Calculated properties

orthorhombic Ag2SO4 (space group Fddd) | BEEF-vdW | computed band gap: 1.45 eV; vs observed: optical gap 3.86 eV (at room temperature, by diffuse reflectance, on a polycrystalline sample)
Co2F8InNa (space group Cmmm) | HSE06 hybrid DFT | computed band gap: 4.20 eV
P<sub>2</sub>Se<sub>2</sub>O<sub>9</sub> (space group Cc, monoclinic) | HSE06 hybrid DFT | computed band gap: 4.40 eV
Ba<sub>2</sub>TaAs<sub>3</sub> (space group Cmce, orthorhombic) | r²SCAN+rVV10 | computed band gap: 0.42 eV
Zn<sub>3</sub>S<sub>2</sub>Se (space group Immm, orthorhombic) | vdW-DF3-opt2 | computed band gap: 0.00 eV
SnSi<sub>5</sub> (space group Cmc2<sub>1</sub>, orthorhombic), lattice fixed to that of GeSi<sub>5</sub> | HSEsol | computed band gap: 0.63 eV
NaHfCl<sub>14</sub> (space group P1, triclinic) | HSE06 hybrid DFT | computed band gap: 1.28 eV
Cd<sub>5</sub>HgSe<sub>4</sub>Te<sub>2</sub> (space group P3m1, trigonal), +1.5% uniaxial strain parallel to [11-20] | rev-vdW-DF2 | computed band gap: 0.00 eV
BiScO<sub>3</sub> (space group R-3, rhombohedral) | r2SCAN meta-GGA | computed band gap: 2.78 eV
Tl3YBi2Se6 (space group C2/m) | HSE06 hybrid DFT | computed band gap: 1.21 eV
Rb<sub>2</sub>CsNbS<sub>4</sub> (space group I-42m, tetragonal) | RS-DDH | computed band gap: 4.72 eV
KSn<sub>2</sub>Se<sub>4</sub> (space group Cm, monoclinic) | DD-r²SCANH with spin-orbit coupling | computed band gap: 2.50 eV